r2SCAN+rVV10 predicts that Na2Ag3Cl8 (C2/m) has a vibrational entropy S_vib at T = 50 K of 87 J/(mol K), a vibrational entropy S_vib at T = 100 K of 214 J/(mol K), a vibrational entropy S_vib at T = 200 K of 400 J/(mol K), a vibrational entropy S_vib at T = 298 K of 521 J/(mol K), a vibrational entropy S_vib at T = 600 K of 742 J/(mol K) and a vibrational entropy S_vib at T = 1000 K of 907 J/(mol K).

r2SCAN+rVV10 predicts that NbSe2Cl2 (P-1) has a vibrational entropy S_vib at T = 50 K of 17.0 J/(mol K), a vibrational entropy S_vib at T = 100 K of 51.5 J/(mol K), a vibrational entropy S_vib at T = 200 K of 113.5 J/(mol K), a vibrational entropy S_vib at T = 298 K of 157.5 J/(mol K), a vibrational entropy S_vib at T = 600 K of 241.0 J/(mol K) and a vibrational entropy S_vib at T = 1000 K of 303.5 J/(mol K).

r2SCAN+rVV10 gives BaCaZnAs2 (Cmc2_1) a vibrational entropy S_vib at T = 50 K of 24.0 J/(mol K), a vibrational entropy S_vib at T = 100 K of 72.0 J/(mol K), a vibrational entropy S_vib at T = 200 K of 143.5 J/(mol K), a vibrational entropy S_vib at T = 298 K of 190.5 J/(mol K), a vibrational entropy S_vib at T = 600 K of 276.0 J/(mol K) and a vibrational entropy S_vib at T = 1000 K of 339.0 J/(mol K).

r2SCAN gives orthorhombic AgInS2 a vibrational entropy S_vib at T = 50 K of 30.4 J/(mol K), a vibrational entropy S_vib at T = 100 K of 64.4 J/(mol K), a vibrational entropy S_vib at T = 200 K of 116.0 J/(mol K), a vibrational entropy S_vib at T = 298 K of 151.6 J/(mol K), a vibrational entropy S_vib at T = 600 K of 218.4 J/(mol K) and a vibrational entropy S_vib at T = 1000 K of 268.8 J/(mol K).

r2SCAN predicts that CuCr4GeS8 (F-43m) has a vibrational entropy S_vib at T = 50 K of 21 J/(mol K), a vibrational entropy S_vib at T = 100 K of 85 J/(mol K), a vibrational entropy S_vib at T = 200 K of 235 J/(mol K), a vibrational entropy S_vib at T = 298 K of 351 J/(mol K), a vibrational entropy S_vib at T = 600 K of 580 J/(mol K) and a vibrational entropy S_vib at T = 1000 K of 755 J/(mol K).

r2SCAN predicts that Rb3AsO4 (Pnma) has a vibrational entropy S_vib at T = 50 K of 43.2 J/(mol K), a vibrational entropy S_vib at T = 100 K of 108.0 J/(mol K), a vibrational entropy S_vib at T = 200 K of 197.6 J/(mol K), a vibrational entropy S_vib at T = 298 K of 260.8 J/(mol K), a vibrational entropy S_vib at T = 600 K of 384.8 J/(mol K) and a vibrational entropy S_vib at T = 1000 K of 483.2 J/(mol K).

r2SCAN gives BaGd2ZnO5 (Pnma) a vibrational entropy S_vib at T = 50 K of 20.7 J/(mol K), a vibrational entropy S_vib at T = 100 K of 68.4 J/(mol K), a vibrational entropy S_vib at T = 200 K of 160.2 J/(mol K), a vibrational entropy S_vib at T = 298 K of 232.2 J/(mol K), a vibrational entropy S_vib at T = 600 K of 375.3 J/(mol K) and a vibrational entropy S_vib at T = 1000 K of 486.9 J/(mol K).

r2SCAN gives KAgO (I4/mmm) a vibrational entropy S_vib at T = 50 K of 14.4 J/(mol K), a vibrational entropy S_vib at T = 100 K of 38.7 J/(mol K), a vibrational entropy S_vib at T = 200 K of 75.3 J/(mol K), a vibrational entropy S_vib at T = 298 K of 100.5 J/(mol K), a vibrational entropy S_vib at T = 600 K of 149.7 J/(mol K) and a vibrational entropy S_vib at T = 1000 K of 187.2 J/(mol K).

r2SCAN+rVV10 predicts that GeS (P6_3mc) has a vibrational entropy S_vib at T = 50 K of 10.8 J/(mol K), a vibrational entropy S_vib at T = 100 K of 26.0 J/(mol K), a vibrational entropy S_vib at T = 200 K of 51.0 J/(mol K), a vibrational entropy S_vib at T = 298 K of 68.6 J/(mol K), a vibrational entropy S_vib at T = 600 K of 101.8 J/(mol K) and a vibrational entropy S_vib at T = 1000 K of 127.0 J/(mol K). As measured, GeS (orthorhombic, Pnma) has a standard entropy of 71 J/(mol K).

r2SCAN predicts that Sr2NdSbO6 (P21/c) has a vibrational entropy S_vib at T = 50 K of 19 J/(mol K), a vibrational entropy S_vib at T = 100 K of 68 J/(mol K), a vibrational entropy S_vib at T = 200 K of 162 J/(mol K), a vibrational entropy S_vib at T = 298 K of 237 J/(mol K), a vibrational entropy S_vib at T = 600 K of 393 J/(mol K) and a vibrational entropy S_vib at T = 1000 K of 515 J/(mol K).

r2SCAN gives WAl5 (P6_322) a vibrational entropy S_vib at T = 50 K of 4.8 J/(mol K), a vibrational entropy S_vib at T = 100 K of 28.8 J/(mol K), a vibrational entropy S_vib at T = 200 K of 88.8 J/(mol K), a vibrational entropy S_vib at T = 298 K of 137.4 J/(mol K), a vibrational entropy S_vib at T = 600 K of 234.6 J/(mol K) and a vibrational entropy S_vib at T = 1000 K of 309.6 J/(mol K).

r2SCAN+rVV10 predicts that InAlSe2 (I4/mcm) has a vibrational entropy S_vib at T = 50 K of 24.8 J/(mol K), a vibrational entropy S_vib at T = 100 K of 61.6 J/(mol K), a vibrational entropy S_vib at T = 200 K of 114.4 J/(mol K), a vibrational entropy S_vib at T = 298 K of 150.0 J/(mol K), a vibrational entropy S_vib at T = 600 K of 216.8 J/(mol K) and a vibrational entropy S_vib at T = 1000 K of 267.2 J/(mol K).

r2SCAN+rVV10 gives NiPS3 (R-3) a vibrational entropy S_vib at T = 50 K of 0.19 k_B per atom, a vibrational entropy S_vib at T = 100 K of 0.77 k_B per atom, a vibrational entropy S_vib at T = 200 K of 2.00 k_B per atom, a vibrational entropy S_vib at T = 298 K of 2.95 k_B per atom, a vibrational entropy S_vib at T = 600 K of 4.86 k_B per atom and a vibrational entropy S_vib at T = 1000 K of 6.35 k_B per atom.

r2SCAN gives brookite (TiO2) a vibrational entropy S_vib at T = 50 K of 1.5 J/(mol K), a vibrational entropy S_vib at T = 100 K of 8.4 J/(mol K), a vibrational entropy S_vib at T = 200 K of 29.1 J/(mol K), a vibrational entropy S_vib at T = 298 K of 48.6 J/(mol K), a vibrational entropy S_vib at T = 600 K of 92.7 J/(mol K) and a vibrational entropy S_vib at T = 1000 K of 128.7 J/(mol K). As measured, it has a standard entropy of 52.59 J/(mol K) (brookite, 298 K, quoted experimental value).

r2SCAN+rVV10 predicts that Cu2MgSnTe4 (P-42m) has a vibrational entropy S_vib at T = 50 K of 59.2 J/(mol K), a vibrational entropy S_vib at T = 100 K of 140.8 J/(mol K), a vibrational entropy S_vib at T = 200 K of 256.8 J/(mol K), a vibrational entropy S_vib at T = 298 K of 331.2 J/(mol K), a vibrational entropy S_vib at T = 600 K of 468.0 J/(mol K) and a vibrational entropy S_vib at T = 1000 K of 569.6 J/(mol K).

r2SCAN+U gives Al4Cr2O9 (P-3c1) a vibrational entropy S_vib at T = 50 K of 2 J/(mol K), a vibrational entropy S_vib at T = 100 K of 16 J/(mol K), a vibrational entropy S_vib at T = 200 K of 86 J/(mol K), a vibrational entropy S_vib at T = 298 K of 168 J/(mol K), a vibrational entropy S_vib at T = 600 K of 375 J/(mol K) and a vibrational entropy S_vib at T = 1000 K of 552 J/(mol K).

r2SCAN predicts that CaCuP (P6_3/mmc) has a vibrational entropy S_vib at T = 50 K of 5.4 J/(mol K), a vibrational entropy S_vib at T = 100 K of 24.9 J/(mol K), a vibrational entropy S_vib at T = 200 K of 62.1 J/(mol K), a vibrational entropy S_vib at T = 298 K of 88.5 J/(mol K), a vibrational entropy S_vib at T = 600 K of 138.6 J/(mol K) and a vibrational entropy S_vib at T = 1000 K of 176.4 J/(mol K).

r2SCAN+rVV10 predicts that HfSnS4 (P2/m) has a vibrational entropy S_vib at T = 50 K of 25.8 J/(mol K), a vibrational entropy S_vib at T = 100 K of 64.2 J/(mol K), a vibrational entropy S_vib at T = 200 K of 135.0 J/(mol K), a vibrational entropy S_vib at T = 298 K of 187.2 J/(mol K), a vibrational entropy S_vib at T = 600 K of 286.2 J/(mol K) and a vibrational entropy S_vib at T = 1000 K of 361.8 J/(mol K).

r2SCAN predicts that Ba2CuAuO4 (P4/mmm) has a vibrational entropy S_vib at T = 50 K of 29.6 J/(mol K), a vibrational entropy S_vib at T = 100 K of 84.8 J/(mol K), a vibrational entropy S_vib at T = 200 K of 176.0 J/(mol K), a vibrational entropy S_vib at T = 298 K of 242.4 J/(mol K), a vibrational entropy S_vib at T = 600 K of 372.0 J/(mol K) and a vibrational entropy S_vib at T = 1000 K of 472.0 J/(mol K).

r2SCAN+rVV10 predicts that SrCaSb (I4/mmm) has a vibrational entropy S_vib at T = 50 K of 18.0 J/(mol K), a vibrational entropy S_vib at T = 100 K of 51.3 J/(mol K), a vibrational entropy S_vib at T = 200 K of 96.6 J/(mol K), a vibrational entropy S_vib at T = 298 K of 125.1 J/(mol K), a vibrational entropy S_vib at T = 600 K of 176.7 J/(mol K) and a vibrational entropy S_vib at T = 1000 K of 214.8 J/(mol K).

r2SCAN+rVV10 predicts that Cs3Lu2Cl9 (R-3c) has a vibrational entropy S_vib at T = 50 K of 120 J/(mol K), a vibrational entropy S_vib at T = 100 K of 269 J/(mol K), a vibrational entropy S_vib at T = 200 K of 472 J/(mol K), a vibrational entropy S_vib at T = 298 K of 602 J/(mol K), a vibrational entropy S_vib at T = 600 K of 841 J/(mol K) and a vibrational entropy S_vib at T = 1000 K of 1018 J/(mol K).

r2SCAN predicts that NaZnPO4 (P2_1/c) has a vibrational entropy S_vib at T = 50 K of 12.6 J/(mol K), a vibrational entropy S_vib at T = 100 K of 41.3 J/(mol K), a vibrational entropy S_vib at T = 200 K of 95.2 J/(mol K), a vibrational entropy S_vib at T = 298 K of 139.3 J/(mol K), a vibrational entropy S_vib at T = 600 K of 236.6 J/(mol K) and a vibrational entropy S_vib at T = 1000 K of 319.2 J/(mol K).

r2SCAN gives KLa2TaO6 (C2/m) a vibrational entropy S_vib at T = 50 K of 19 J/(mol K), a vibrational entropy S_vib at T = 100 K of 68 J/(mol K), a vibrational entropy S_vib at T = 200 K of 162 J/(mol K), a vibrational entropy S_vib at T = 298 K of 237 J/(mol K), a vibrational entropy S_vib at T = 600 K of 393 J/(mol K) and a vibrational entropy S_vib at T = 1000 K of 515 J/(mol K).

r2SCAN gives Ag2Mg2TeO6 (C2/m) a vibrational entropy S_vib at T = 50 K of 25 J/(mol K), a vibrational entropy S_vib at T = 100 K of 67 J/(mol K), a vibrational entropy S_vib at T = 200 K of 152 J/(mol K), a vibrational entropy S_vib at T = 298 K of 227 J/(mol K), a vibrational entropy S_vib at T = 600 K of 390 J/(mol K) and a vibrational entropy S_vib at T = 1000 K of 524 J/(mol K).

r2SCAN+U gives SrMn(SeO4)2 (R-3) a vibrational entropy S_vib at T = 50 K of 30 J/(mol K), a vibrational entropy S_vib at T = 100 K of 89 J/(mol K), a vibrational entropy S_vib at T = 200 K of 194 J/(mol K), a vibrational entropy S_vib at T = 298 K of 276 J/(mol K), a vibrational entropy S_vib at T = 600 K of 451 J/(mol K) and a vibrational entropy S_vib at T = 1000 K of 595 J/(mol K).

r2SCAN+U+rVV10 gives Ti3SeCl7 (P3) a vibrational entropy S_vib at T = 50 K of 35 J/(mol K), a vibrational entropy S_vib at T = 100 K of 110 J/(mol K), a vibrational entropy S_vib at T = 200 K of 245 J/(mol K), a vibrational entropy S_vib at T = 298 K of 342 J/(mol K), a vibrational entropy S_vib at T = 600 K of 525 J/(mol K) and a vibrational entropy S_vib at T = 1000 K of 663 J/(mol K).

r2SCAN predicts that MAB phase Mn2AlB2 has a vibrational entropy S_vib at T = 50 K of 1.5 J/(mol K), a vibrational entropy S_vib at T = 100 K of 12.5 J/(mol K), a vibrational entropy S_vib at T = 200 K of 47.0 J/(mol K), a vibrational entropy S_vib at T = 298 K of 79.5 J/(mol K), a vibrational entropy S_vib at T = 600 K of 152.5 J/(mol K) and a vibrational entropy S_vib at T = 1000 K of 213.0 J/(mol K).

r2SCAN+rVV10 predicts that ThSe2 (Pnma) has a vibrational entropy S_vib at T = 50 K of 17.7 J/(mol K), a vibrational entropy S_vib at T = 100 K of 48.6 J/(mol K), a vibrational entropy S_vib at T = 200 K of 93.0 J/(mol K), a vibrational entropy S_vib at T = 298 K of 121.2 J/(mol K), a vibrational entropy S_vib at T = 600 K of 172.8 J/(mol K) and a vibrational entropy S_vib at T = 1000 K of 210.6 J/(mol K).

r2SCAN predicts that Ba6HfO8 (Fm-3m) has a vibrational entropy S_vib at T = 50 K of 64 J/(mol K), a vibrational entropy S_vib at T = 100 K of 170 J/(mol K), a vibrational entropy S_vib at T = 200 K of 346 J/(mol K), a vibrational entropy S_vib at T = 298 K of 474 J/(mol K), a vibrational entropy S_vib at T = 600 K of 722 J/(mol K) and a vibrational entropy S_vib at T = 1000 K of 909 J/(mol K).

r2SCAN gives PbZnF6 (R-3) a vibrational entropy S_vib at T = 50 K of 23.2 J/(mol K), a vibrational entropy S_vib at T = 100 K of 70.4 J/(mol K), a vibrational entropy S_vib at T = 200 K of 156.0 J/(mol K), a vibrational entropy S_vib at T = 298 K of 220.8 J/(mol K), a vibrational entropy S_vib at T = 600 K of 348.8 J/(mol K) and a vibrational entropy S_vib at T = 1000 K of 448.8 J/(mol K).

r2SCAN predicts that jeremejevite (Al6(BO3)5F3) has a vibrational entropy S_vib at T = 50 K of 6 J/(mol K), a vibrational entropy S_vib at T = 100 K of 35 J/(mol K), a vibrational entropy S_vib at T = 200 K of 157 J/(mol K), a vibrational entropy S_vib at T = 298 K of 296 J/(mol K), a vibrational entropy S_vib at T = 600 K of 655 J/(mol K) and a vibrational entropy S_vib at T = 1000 K of 983 J/(mol K).

r2SCAN predicts that chalcopyrite ZnSiP2 (I-42d) has a vibrational entropy S_vib at T = 50 K of 6.0 J/(mol K), a vibrational entropy S_vib at T = 100 K of 23.6 J/(mol K), a vibrational entropy S_vib at T = 200 K of 60.4 J/(mol K), a vibrational entropy S_vib at T = 298 K of 91.2 J/(mol K), a vibrational entropy S_vib at T = 600 K of 154.4 J/(mol K) and a vibrational entropy S_vib at T = 1000 K of 203.6 J/(mol K). Measurements on ZnSiP2 (I-42d) find a standard entropy of 83.6 J/(mol K) (298 K, integrated from measured Cp, low-temperature calorimetry).